Calculated properties

HfSc2O in P6_3/mmc by DFT-PBEsol → lowest zone-centre optic mode frequency (negative when imaginary) 41.98 cm^-1, phonon-limited in-plane resistivity ρab at room temperature 73.11 micro-ohm cm, phonon contribution to the c-axis resistivity at room temperature 39.74 micro-ohm cm, e-ph coupling constant 0.465, electron MFP at room temperature 3.186 nm
indium oxide in P31c by DFT-PBEsol (remark: without LO-TO splitting) → highest-frequency Γ mode without LO–TO splitting 627 cm^-1; vs measured: In2O3 (cubic bixbyite, Ia-3): highest zone-centre phonon 628 cm⁻¹ (powder, 300 K, Raman scattering)
hcp holmium in P6_3/mmc by r2SCAN0 (remark: 4f moments left out) → m_spin(Ho) 0.43 μ_B; vs measured: ordered moment 9.7 μB (for Ho, approximate, conical structure, neutron diffraction)
calcium polonide in P6_3/mmc, temperature: 300 by Boltzmann equation in PET-MAD, on a structure that the potential relaxed and DFT didn't → wave-like tunneling fraction of κL at room temperature from the Boltzmann transport equation with a machine learning potential 6.44 %, Γ_4ph/Γ_total of heat-carrying modes (300 K, BTE, ML potential) 9.2 %, phonon mean free path at 50% cumulative lattice thermal conductivity at room temperature (BTE, machine-learning potential) 46.0 nm, aa component of the lattice thermal conductivity tensor at room temperature (phonon Boltzmann equation, ML interatomic potential) 3.44 W/m·K, MLIP-based phonon thermal conductivity in the b direction at room temperature from Boltzmann transport theory 3.44 W/m·K, c-axis lattice thermal conductivity at room temperature from the Boltzmann transport equation with a machine-learned potential 3.21 W/m·K
WMgSr2N4 in Pmmn, holes by r2SCAN+SOC → Seebeck coefficient (1e+18 cm⁻³ doping, 600 K) 791 uV/K, Seebeck coefficient (1e+19 cm⁻³ doping, 600 K) 592 uV/K, Seebeck coefficient (1e+20 cm⁻³ doping, 600 K) 395 uV/K, Seebeck coefficient (1e+21 cm⁻³ doping, 600 K) 204 uV/K
PdBiSbO6 in P-31c, holes by HSE06+SOC → peak τ-scaled power factor σS²/τ at room temperature 17 ×10¹⁰ W/(m K² s), peak τ-scaled power factor σS²/τ at 600 K 33 ×10¹⁰ W/(m K² s), peak τ-scaled power factor σS²/τ at 900 K 42 ×10¹⁰ W/(m K² s)
monoclinic dysprosium oxide, Si interstitial defect by r2SCAN, against HSE06's band edges (remark: 4f levels left out) → donor transition level below the conduction band minimum 1.38 eV, deepest defect energy level (above the VBM or below the CBM, whichever is closer) 1.76 eV
MgAgF4 in P2_1/c by DFT-HSE06 → largest sphere-integrated Ag moment magnitude 0.63 μ_B, largest sphere-integrated F moment magnitude 0.10 μ_B
TaMo2Te4Se2 in R3m by DFT-HSE06 → theoretical bandgap 0.00 eV
bismuth oxysulfide in I4/mmm, O vacancy, in the growth that favours it most by r2SCAN with HSE06 band edges (remark: further charges may be stable; By its imaginary polar vibration the perfect crystal would distort at 0 K, and these numbers are for the undistorted form) → formation energy E_f of the defect with charge +2 for a Fermi level at the top of the valence band -1.89 eV, formation energy E_f of the defect with charge 0 for a Fermi level at the top of the valence band 1.14 eV
Ni2TiZr in Amm2 by DFT-r2SCAN → DOS at the Fermi level 0.55 per eV per atom
HfBa2Se3S in Immm by r2SCAN+rVV10 → E_form -2.13 eV atom⁻¹
NbSnS2 in P6_3/mmc, (10-11) surface plane, outermost layer a half-occupied layer of Sn, subsurface S by DFT-r2SCAN → E_surf 1.05 J m⁻²
P6_3mc ZnO(0001)A covered by P-3m1 Nd2O3(0001) by r2SCAN+rVV10 with HSE06 band edges (remark: 4f levels left out) → VBO (Nd2O3 relative to ZnO) -0.264 eV, CBO (Nd2O3 relative to ZnO) 2.49 eV
Fm-3m Ir2P(110)/Fd-3m Bi2Sn2O7(110) stack by r2SCAN+rVV10 → minimum interfacial distance 1.58 Å, interfacial dipole 0.24 eV
arsenic triselenide in R-3m, holes by HSE06+SOC → Seebeck coefficient (1e+18 cm⁻³ doping, 600 K) 650 uV/K, Seebeck coefficient (1e+19 cm⁻³ doping, 600 K) 456 uV/K, Seebeck coefficient (1e+20 cm⁻³ doping, 600 K) 263 uV/K, Seebeck coefficient (1e+21 cm⁻³ doping, 600 K) 98 uV/K
NaGe3P3 in Pmc21 by HSEsol → E_form -0.19 eV atom⁻¹
Fm-3m NiSi2(110) on Pm-3n V3Sb(100) by r2SCAN+rVV10 → work of separation 2.93 J m⁻², minimum interfacial distance 2.30 Å, interfacial contact potential 1.14 eV
VCl3·6H2O in P2_1/c by r2SCAN+U+rVV10 → electron density-of-states effective mass 9.4 mₑ, conduction-band effective DOS at room temperature 7.2e+20 cm⁻³, spacing of the two lowest conduction bands in the spin channel of the CBM 0.00 eV, exchange splitting between the conduction band minima of the two spin channels 1.26 eV, hole mass 12 mₑ, DOS effective mass m*_DOS (holes) 4.9 mₑ
Ga2GeO4F2 in Pnma by DFT-r2SCAN → Ga 4s orbital occupancy per atom 0.5, DOS-weighted average of E − E_VBM over occupied Ga 4s states -6.00 eV, Ga 4p orbital occupancy per atom 0.7, DOS-weighted average of E − E_VBM over occupied Ga 4p states -3.88 eV, Ge 4s orbital occupancy per atom 0.6, DOS-weighted average of E − E_VBM over occupied Ge 4s states -7.12 eV
Ir2SrBaO6 in P3m1 by vdW-DF-cx (remark: doubtful: it includes the strain energy of another functional's geometry) → mixing energy relative to BaIrO3 and SrIrO3 in the P63mc structure 8.033 meV atom⁻¹
Pm-3n Nb3Ge(110)/Fd-3m La2Hf2O7(110) stack by r2SCAN+rVV10 (remark: this method failed a lab check: work of separation) → work of separation 1.38 J m⁻²
Zr7Sr2O16 in R-3, (01-12) surface plane, outermost layer a half-occupied layer of ZrO2, subsurface O by DFT-r2SCAN → out-of-plane displacement of outer zirconium atoms (positive away from the slab centre) -0.19 Å, out-of-plane displacement of outer oxygen atoms (positive away from the slab centre) 0.07 Å
Mn6CoRu5 in Immm, 99Ru Mössbauer spectrum by DFT-r2SCAN → average Mössbauer isomer shift (IS) referenced to ruthenium metal -0.07 mm/s